Within sX-LDA, CaTl2Br4 (C2/m) is found to have a calculated energy gap of 3.73 eV.
Within DFT (r2SCAN), Hf2Pd2Au2InAl (P-4m2) is found to have a compression modulus of 157 GPa.
Y3Pd8Zn (R3m) was studied in DFT (r2SCAN), where its ε_2^inter(3 eV) equals 11 and its ε_2^inter(5 eV) equals 6.9.
Within r2SCAN+U, Sr8MnFe7O24 (Pm-3m) is found to have a shear modulus μ of 103 GPa, a Young's modulus of elasticity of 256 GPa, a lateral contraction ratio ν of 0.24, a density of 5.59 g/cm³, a bulk modulus (K) of 164 GPa and an A_U of 0.05.
V4Ru3Pt2 (C2/m) was studied in DFT (r2SCAN), where its net magnetic moment μ equals 0.24 μ_B/atom.
Within SevenNet-0 (machine-learned potential), NaCuNiSe2 (Cm) is found to have a compression modulus of 46 GPa.
Tl2MgSn2S6 (C2/m) was studied in r2SCAN+rVV10, where its atomic volume equals 24.7 Å³ per atom.
Within PET-OMAD-S (machine-learned potential), ZrNb4 (R-3m) (remark: without LO-TO splitting) is found to have a highest Γ-point phonon frequency of 176 cm⁻¹.
Within r2SCAN+rVV10, AuSe2O5 (C2/c) (at a temperature of 300 K) is found to have a lattice contribution to the thermal conductivity parallel to a of 2.1 W m-1 K-1, a κ_L,b of 2.8 W m-1 K-1 and a lattice thermal conductivity along the c axis of 3.0 W m-1 K-1.
Within DFT (r2SCAN), the (100) surface of MnAgZn (P4/nmm) (6.9 Å film) is found to have a calculated energy gap of 0.00 eV.
ordered Mg0.5Zn0.5O (Pmn21) (+1.6% biaxial strain parallel to (001)) was studied in DFT (PBEsol), where its atomic volume equals 12.4 Å³ per atom.
Within DFT (r2SCAN), Sr8RhSi2O14 (C2) (at 300 K) is found to have a frequency at 50% cumulative lattice thermal conductivity for 100 nm grains of 59 cm⁻¹ and a frequency at 90% cumulative lattice thermal conductivity for 100 nm grains of 492 cm⁻¹.
Within r2SCAN+rVV10, the cubic MgPd(110)/tetragonal AgGaS2(110) interface is found to have a minimum atom–atom distance between film and substrate of 2.43 Å and an interface dipole potential of -0.86 eV.
NiCu3 (Cmmm) was studied in DFT (r2SCAN), where its C11 equals 286 GPa, its C12 equals 161 GPa, its C13 equals 95.5 GPa, its C22 equals 220 GPa, its C23 equals 165 GPa and its C33 equals 279 GPa.
Within DFT (r2SCAN), TiNb2Cu (P4mm) is found to have a shear modulus μ of 47.3 GPa, a Young's modulus of elasticity of 128 GPa, a lateral contraction ratio ν of 0.36, a density of 7.63 g/cm³, a bulk modulus (K) of 150 GPa and an A_U of 0.19.
Sn(BF4)2 (C2/m) was studied in r2SCAN+rVV10, where its energy above the ground-state hull equals 0.0 meV/atom, its atomization energy per atom equals 5.02 eV per atom, its density equals 3.80 g/cm³ and its formation energy with SOC equals -2.909 eV per atom.
Within r2SCAN+rVV10, Au3Sn2Bi3 (Cmcm) is found to have a small-sphere absorption in water over the 400–700 nm range of 9.5 μm²/μm³ and a small-sphere absorption in water over the 700–1350 nm range of 2.5 μm²/μm³.
HfNbS3Te (P3m1) was studied in r2SCAN+rVV10, where its density equals 6.059 g/cm³, its ⟨d_NN⟩ equals 2.564 Å, its unit-cell parameter a equals 3.571 Å, its c lattice constant equals 12.29 Å and its mean bond length between the Nb site and its 6 nearest neighbours equals 2.517 Å.
Within DFT (r2SCAN), K5TlF8 (I-4) is found to have a calculated lowest direct bandgap of 3.68 eV and a bandgap calculated with spin–orbit coupling (SOC) of 3.68 eV.
a film of hexagonal BeO(10-10) on hexagonal MgTe(10-10) was studied in r2SCAN+rVV10 with HSE06 band edges, where its band offset VBM(film) − VBM(substrate) equals -3.82 eV and its band offset CBM(film) − CBM(substrate) equals 2.66 eV.
ordered Hf0.8Ti0.2Zn (P4/mmm) was studied in DFT (r2SCAN), where its magnitude of the spin contribution to the titanium magnetic moment in the presence of SOC equals 0.37 Bohr magnetons.
Cr2S3 (R-3c) was studied in hybrid DFT (HSE06), where its calculated lowest direct bandgap equals 1.59 eV. Experiment gives Cr2S3 (R-3) a band gap of 0.98 eV (powder, UV-Vis absorption).
Within r2SCAN+rVV10, LaY3Se6 (P21/m) is found to have a √⟨u_a²⟩ of La at 298 K of 0.089 Å, a square root of the b-axis mean-square displacement of La at 298 K of 0.080 Å, a root-mean-square displacement of lanthanum along the c axis at 298 K of 0.091 Å, a √⟨u_a²⟩ of Y at 298 K of 0.096 Å, a square root of the b-axis mean-square displacement of Y at 298 K of 0.089 Å and a root-mean-square displacement of yttrium along the c axis at 298 K of 0.091 Å.
Within r2SCAN+rVV10, ordered KBr0.25Cl0.75 (Cmmm) is found to have an average electron effective mass of 0.43 m_0.